With r2SCAN+U, we obtain for adamite-type Co₂PO₅H a largest atom-resolved magnetic moment of 2.60 Bohr magnetons, a magnetization of 0.00 T and a ferromagnetic stabilization energy relative to the lowest competing magnetic order of -14 meV per magnetic atom. With r2SCAN meta-GGA, we obtain for LaNb2Ga4 in I4/mmm (no spin) a V/N of 18.9 Å3/atom. With GW (G0W0 from PBE), we obtain for rock-salt CaSe in Fm-3m (-1.2% biaxial strain in the (001) plane) a calculated E_g^dir of 4.544 eV. In experiments on unstrained CaSe (Fm-3m), the smallest direct gap is 4.9 eV (at an unstated temperature). Calculations on NaCl-type MgSe with DFT (PBEsol) yield a heat of formation of -1.26 eV/atom. When it is measured, the formation enthalpy is -272 kJ/mol (NaCl type (B1), 298 K).